DFT results

HSE06 predicts that La2CoRuO6 (space group P21/c) has a maximum magnitude of the atomic-sphere moment μ(Co) of 2.60 Bohr magnetons and a maximum magnitude of the atomic-sphere moment μ(Ru) of 1.17 Bohr magnetons. HSE06 gives CeRhPO (space group P4/nmm) a maximum magnitude of the atomic-sphere moment μ(Ce) of 0.89 Bohr magnetons and a maximum magnitude of the atomic-sphere moment μ(Rh) of 0.15 Bohr magnetons. HSE06 gives Na2Ni2PtO6 (space group C2/m) a maximum magnitude of the atomic-sphere moment μ(Ni) of 0.91 Bohr magnetons and a maximum magnitude of the atomic-sphere moment μ(O) of 0.11 Bohr magnetons. HSE06 gives bismuth nickel oxide (space group R-3) a maximum magnitude of the atomic-sphere moment μ(Ni) of 1.67 Bohr magnetons and a maximum magnitude of the atomic-sphere moment μ(O) of 0.19 Bohr magnetons. In experiments on BiNiO3 (P-1), the ordered moment is 1.76 μB (for Ni, 5 K, neutron powder diffraction). HSE06 predicts that TiWO4 (space group P2/m) has a maximum magnitude of the atomic-sphere moment μ(W) of 0.75 Bohr magnetons. HSE06 gives C32H28Cl4CuN6O2 (space group P-1) a maximum magnitude of the atomic-sphere moment μ(Cu) of 0.68 Bohr magnetons. HSE06 gives CsTiGeI6 (space group C2) a maximum magnitude of the atomic-sphere moment μ(Ti) of 0.93 Bohr magnetons. HSE06 gives Mn3CrSn2(PO4)6 (space group P1) a maximum magnitude of the atomic-sphere moment μ(Mn) of 4.13 Bohr magnetons and a maximum magnitude of the atomic-sphere moment μ(Cr) of 2.40 Bohr magnetons. HSE06 gives Ni3O(OH)4 (space group P-3m1) a maximum magnitude of the atomic-sphere moment μ(Ni) of 1.73 Bohr magnetons. HSE06 predicts that K2CoP4O12 (space group Cc) has a maximum magnitude of the atomic-sphere moment μ(Co) of 2.65 Bohr magnetons. HSE06 gives RbUWO6 (space group Imma) a maximum magnitude of the atomic-sphere moment μ(U) of 0.88 Bohr magnetons. HSE06 gives MgNiGe2O6 (space group C2/c) a maximum magnitude of the atomic-sphere moment μ(Ni) of 1.72 Bohr magnetons. HSE06 predicts that NiPdV2O8 (space group P-3m1) has a maximum magnitude of the atomic-sphere moment μ(Ni) of 1.72 Bohr magnetons. HSE06 predicts that KNi(CO3)2 (space group R-3) has a maximum magnitude of the atomic-sphere moment μ(Ni) of 1.57 Bohr magnetons. HSE06 gives MgVSiO5 (space group Cc) a maximum magnitude of the atomic-sphere moment μ(V) of 0.74 Bohr magnetons. HSE06 gives Li2CaLuF8 (space group I-4) a maximum magnitude of the atomic-sphere moment μ(F) of 0.13 Bohr magnetons. HSE06 predicts that iron difluoride (space group Pbca) has a maximum magnitude of the atomic-sphere moment μ(Fe) of 3.48 Bohr magnetons. Experiment gives FeF2 (P42/mnm) an ordered moment of 4 μB (for Fe, 23 K). HSE06 gives BaMn4O8 (space group I4/m) a maximum magnitude of the atomic-sphere moment μ(Mn) of 3.08 Bohr magnetons. HSE06 predicts that Mn3OF5 (space group P1) has a maximum magnitude of the atomic-sphere moment μ(Mn) of 4.23 Bohr magnetons. HSE06 gives NaTlV2Cl8 (space group R-3) a maximum magnitude of the atomic-sphere moment μ(V) of 1.66 Bohr magnetons. HSE06 gives CsNaFeO3 (space group Cmcm) a maximum magnitude of the atomic-sphere moment μ(Fe) of 3.12 Bohr magnetons and a maximum magnitude of the atomic-sphere moment μ(O) of 0.41 Bohr magnetons. HSE06 predicts that LiFeInF6 (space group P42nm) has a maximum magnitude of the atomic-sphere moment μ(Fe) of 3.48 Bohr magnetons. HSE06 predicts that Cu6CrO8 (space group Pm-3) has a maximum magnitude of the atomic-sphere moment μ(Cr) of 2.06 Bohr magnetons, a maximum magnitude of the atomic-sphere moment μ(Cu) of 0.68 Bohr magnetons and a maximum magnitude of the atomic-sphere moment μ(O) of 0.24 Bohr magnetons. HSE06 predicts that KVMoF6 (space group P312) has a maximum magnitude of the atomic-sphere moment μ(V) of 2.28 Bohr magnetons and a maximum magnitude of the atomic-sphere moment μ(Mo) of 1.76 Bohr magnetons. HSE06 predicts that BaSrY4Cu2O10 (space group Pmc21) has a maximum magnitude of the atomic-sphere moment μ(Cu) of 0.71 Bohr magnetons. HSE06 predicts that Cu6NbO8 (space group I422) has a maximum magnitude of the atomic-sphere moment μ(Cu) of 0.69 Bohr magnetons and a maximum magnitude of the atomic-sphere moment μ(Nb) of 0.55 Bohr magnetons. HSE06 predicts that CuV(PO4)2 (space group P21/m) has a maximum magnitude of the atomic-sphere moment μ(V) of 0.82 Bohr magnetons and a maximum magnitude of the atomic-sphere moment μ(Cu) of 0.77 Bohr magnetons. HSE06 gives BaLa(BO3)2 (space group R-3) a maximum magnitude of the atomic-sphere moment μ(O) of 0.12 Bohr magnetons. HSE06 gives CsGdMnO3 (space group Cmcm) a maximum magnitude of the atomic-sphere moment μ(Gd) of 6.87 Bohr magnetons, a maximum magnitude of the atomic-sphere moment μ(Mn) of 3.84 Bohr magnetons and a maximum magnitude of the atomic-sphere moment μ(O) of 0.13 Bohr magnetons. HSE06 predicts that Ho-123 (Ba2HoCu3O7) (remark: 4f moments left out) has a maximum magnitude of the atomic-sphere moment μ(Cu) of 0.66 Bohr magnetons. HSE06 gives La4Ni3FeO12 (space group P-1) a maximum magnitude of the atomic-sphere moment μ(Fe) of 3.71 Bohr magnetons and a maximum magnitude of the atomic-sphere moment μ(Ni) of 1.35 Bohr magnetons. HSE06 gives Na2AlCrF8 (space group Cmmm) a maximum magnitude of the atomic-sphere moment μ(Cr) of 2.39 Bohr magnetons.